With r²SCAN, we obtain for Zn11RuHf in C2/m, no. 12 a NN Zn–Zn separation of 2.50 Å, a closest Ru–Zn contact distance of 2.54 Å and a closest Hf–Zn contact distance of 3.02 Å.
With SCAN+rVV10, we obtain for platinum ditelluride in I4/mmm, no. 139 a V/N of 26 Å3/atom. Measurements on PtTe2 (P-3m1) find a volume of 24.43 Å³/atom (diffraction).
With r²SCAN+rVV10, we obtain for C15H13N3O2 in P-1, no. 2 an energy above hull (E_hull) of 199 meV/atom, a cohesive energy per atom of 5.16 eV atom⁻¹ and a density of 1.46 g/cm³.
With PBEsol + spin-orbit coupling, we obtain for RhHf6Sb2 in P-62m, no. 189 an electron-phonon resistivity at 300 K of 45 μΩ cm.
Calculations on VNi7As2 in I4/mmm with r²SCAN yield a resistivity × MFP, worst axis of 58.2 ×10⁻¹⁶ Ω m².
With r²SCAN, we obtain for La3Y2Sn3 in P63/mcm a Js of 0.12 T and a DOS spin polarization at EF of 20 %.
Calculations on Pd6Y2P in Fm-3m, no. 225 with r²SCAN yield a ħω_p (intraband, unscreened) of 3.63 eV, a lowest volume plasmon energy Ep of 10.69 eV, a total solar absorptance of an opaque surface of 45 %, a luminous transmittance T_lum for a 10 nm thin film of 32 % and an average interband ε₂ between 800 and 2500 nm of 38.
Calculations on Rb2Se5 in P212121, no. 19 with r²SCAN+rVV10 yield a hole eff. mass (a direction) of 2.0 mₑ, a hole effective mass along the b axis of 3.8 mₑ and a m*h,∥c of 13 mₑ.
Calculations on Ni4Cu9Al11 in Cmmm with r²SCAN yield a spectral reflectance R(λ) at 450 nm of 66 %, a spectral reflectance R(λ) at 550 nm of 64 %, a spectral reflectance R(λ) at 633 nm of 65 % and a spectral reflectance R(λ) at 650 nm of 64 %.
With r²SCAN, we obtain for PaMgSr2S5 in Cmc21, no. 36 a closest Mg–S contact distance of 2.39 Å, a closest Pa–S contact distance of 2.71 Å and a closest Sr–S contact distance of 2.96 Å.
With r²SCAN, we obtain for RhZr3 in Cmcm, no. 63 (remark: metallic, and in good metals electrons carry most of the heat) an electronic thermal conductivity from the Wiedemann–Franz law at 300 K of 8.7 W m⁻¹ K⁻¹, a K/μ of 3.37, a longitudinal wave speed cL of 4.54 km/s, a transverse acoustic velocity of 2.09 km/s, a mean sound velocity vm of 2.36 km/s, a characteristic Debye temperature Θ of 255 K and a minimum lattice contribution to the thermal conductivity of 0.64 W m⁻¹ K⁻¹. Experimentally, RhZr3 (amorphous) has a Debye temperature of 190 K (calorimetric, heat capacity).
With r²SCAN + spin-orbit coupling, we obtain for Zn4O3S in I-42m a carrier concentration n = p in the undoped material at 900 K of 2.2e+16 per cm³.
With LDA, we obtain for TiV2Co6Sn3 in Immm (at 8 GPa) a density of states N(E) averaged over approximately EF ± 0.4 eV of 1.137 states/eV per atom, a spin polarisation near the Fermi level of 1.52 % and a largest local magnetic moment (spin contribution) of 0.843 μ_B.
Calculations on CaLaAsS in R3m with GGA-PBEsol yield a ΔHf of -1.8 eV atom⁻¹.
With r²SCAN, we obtain for calcium ruthenium trioxide in R-3c, no. 167 a plasma energy of 2.55 eV, a root mean square (RMS) electron velocity on the Fermi surface of 2.81 ×10⁵ m/s, a bulk resistivity × electron mean free path of 24.4 ×10⁻¹⁶ Ω m² and a spin polarization of the current of -100 %.
With r²SCAN, we obtain for GaRh2Y in P4/mmm, no. 123 a N(EF) of 0.18 per eV per atom.
Calculations on amorphous Se36Ge33Te31 with r²SCAN+rVV10 (remark: a learned potential made the glass) yield a density of 4.792 g/cm³, an E-modulus of 18.536 GPa, a mean coordination of 2.663, a bond length averaged over all bonds of 2.509 Å and a per-atom formation energy of -0.079 eV atom⁻¹.
Calculations on FeNi3Se4 in P-43m, no. 215 with r²SCAN yield a dω_max/dP of 2.9 cm-1/GPa, a −d ln ω_max/d ln V of 0.45, a minimum mode Grüneisen parameter for frequencies at or above 50 cm-1 of -0.19 and a modulus of volume elasticity of 45 GPa.
Calculations on Zn3RuSc2 in R-3m, no. 166 with r²SCAN yield a ΔHf of -0.5 eV atom⁻¹.
With PBEsol+DMFT, we obtain for Fe8SbAs3 in I4mm, no. 107 a largest long-lived d-shell local moment in the paramagnetic state of 2.510 μ_B and a largest instantaneous d-shell magnetic moment of 2.735 μ_B.
Calculations on AuIn2Sn2Sb in P2/c (2 + 2 superlattice) with HSE (remark: doubtful: it includes the strain energy of another functional's geometry) yield a ΔHf of 0.0 eV atom⁻¹.
Calculations on the 119Sn Mössbauer effect in Sn4IrRh3Ca2 in P-4m2, no. 115 with r²SCAN yield a mean isomer shift δ with respect to CaSnO3 or SnO2 of 1.64 mm/s.
Calculations on Au2Hf2Mg in P4/mbm, no. 127 with r²SCAN yield a Hf 5d contribution to N(EF) in states per eV per Hf atom of 0.91 and an Au 5d contribution to N(EF) in states per eV per Au atom of 0.091.
With LDA, we obtain for Ge2AsP in Aem2, no. 39 (m/n superlattice, m = 2, n = 2) a density of states N(E) averaged over approximately EF ± 0.4 eV of 0.268 states/eV per atom.
Calculations on MnMo2B4 in Immm, no. 71 with r²SCAN yield a net magnetic moment μ of 0.0 μB per atom.
With r²SCAN+rVV10 shifted to the HSE06 gap, we obtain for TiHf3S8 in R-3m, no. 166 a theoretical absorption threshold measured from the band-gap energy of 0.11 eV, a direct-transition absorption onset at α = 10 × 10⁴ cm⁻¹ of 2.38 eV, a direct contribution to the absorption coefficient at 589 nm of 4.7 per μm and a theoretical maximum power conversion efficiency of a 0.5 μm thick solar cell from direct absorption of 29.1 %.
Calculations on NiMo in P21/m, no. 11 with r²SCAN yield a resistivity × MFP, worst axis of 12.4 ×10⁻¹⁶ Ω m².
Calculations on ScCoCa3O6 in R-3c, no. 167 with r²SCAN+U yield a Co quadrupolar coupling magnitude of 7.82 MHz, a frequency of the uppermost Co NQR line of 1.67 MHz, an electric field gradient Vzz at Sc of -6.43 ×10²¹ V/m², an asymmetry parameter η of the Sc EFG tensor of 0.00, a Sc quadrupolar coupling magnitude of 34.2 MHz and a frequency of the uppermost Sc NQR line of 7.33 MHz.
Calculations on GaTeI in P3m1, no. 156 with r²SCAN+D4 yield an energy cost of exfoliation per unit area (ΔE_exf) of 13.2 meV/Å^2.
With r²SCAN+rVV10 with HSE06 band edges, we obtain for the NaCl-type TmN(100)/cubic GaSb(110) interface (remark: 4f levels left out) a VBM of TmN relative to GaSb of -1.21 eV and a CBM of TmN relative to GaSb of -0.88 eV.
With r²SCAN, we obtain for Zn4BaGe3 in P4/mmm, no. 123 an electric field gradient Vzz at Ba of 3.68 ×10²¹ V/m², an asymmetry parameter η of the Ba EFG tensor of 0.00, a Ba quadrupolar coupling magnitude of 21.0 MHz, a frequency of the uppermost Ba NQR line of 10.5 MHz, an electric field gradient Vzz at Zn of -1.54 ×10²¹ V/m² and an asymmetry parameter η of the Zn EFG tensor of 0.86.
With r²SCAN, we obtain for Pt2Pd3Ni in P4/mmm, no. 123 a V/N of 14 Å3/atom.